First-principles data

compound & symmetry & system & functional & volume [Å³/atom] & lab value \\
\hline
tetragonal Ca$_{4}$Pd & #141 & - & DFT-r2SCAN & 35 & - \\
LaScZn2 & P4/mmm & - & DFT-r2SCAN & 22 & - \\
NdYNBr3 & C2/m & - & r²SCAN+rVV10 & 27 & - \\
monoclinic CuReCl$_{6}$ & #12 & - & r²SCAN+rVV10 & 24 & - \\
monoclinic Ga$_{4}$N$_{3}$P & #8 & - & DFT-r2SCAN & 13 & - \\
tetragonal Ni$_{15}$SnSb$_{4}$ & #123 & - & DFT-r2SCAN & 13 & - \\
LaCu3Co4O12 & Im-3 & - & r²SCAN+U & 9 & - \\
NaNbSe2 & P63/mmc & - & DFT-r2SCAN & 20 & volume 20.10 Å³/atom (diffraction) \\
monoclinic RbLiUSe$_{3}$ & #11 & - & r²SCAN+rVV10 & 30 & - \\
triclinic C$_{12}$H$_{14}$MnN$_{4}$O$_{14}$ & #2 & - & r²SCAN+U+rVV10 & 9 & volume 9.99 Å³/atom (297 K, diffraction) \\
rhombohedral Tb$_{3}$O$_{4}$F & #166 & - & DFT-r2SCAN & 14 & - \\
trigonal ordered HgSe$_{0.5}$S$_{0.5}$ & #152 & - & r²SCAN+rVV10 & 25 & - \\
orthorhombic BaYAgTe$_{2}$S & #63 & - & r²SCAN+rVV10 & 29 & - \\
tetragonal La$_{2}$Mg$_{5}$Si$_{3}$ & #99 & - & PET-MAD-S 1.6 (machine-learned potential) & 23 & - \\
orthorhombic NiCu$_{2}$Sn & #38 & - & DFT-r2SCAN & 13 & NiCu2Sn (Fm-3m): volume 13.26 Å³/atom (diffraction) \\
trigonal YSiBO$_{5}$ & #152 & - & DFT-r2SCAN & 10 & - \\
orthorhombic BaYNiO$_{4}$ & #47 & - & r²SCAN+U & 13 & - \\
Sc$_{0.875}$La$_{0.125}$VO$_{4}$ & #141 & substitutionally disordered alloy & DFT-r2SCAN & 12 & - \\
monoclinic B$_{2}$TeO$_{6}$ & #14 & - & r²SCAN+D4 & 11 & - \\
tetragonal BaMg$_{9}$Ag$_{2}$ & #141 & - & DFT-r2SCAN & 24 & - \\
LaPS & Pnma & - & PET-MAD-S 1.6 (machine-learned potential) & 24 & - \\
monoclinic Ca$_{8}$Mg$_{2}$Ga & #12 & - & DFT-r2SCAN & 35 & - \\
rhombohedral MgY$_{4}$Zn$_{2}$Al & #166 & - & DFT-HSE06 & 24 & - \\
InGaBi2 & C2/m & +0.8% biaxial strain in the (001) plane & DFT-r2SCAN & 29 & - \\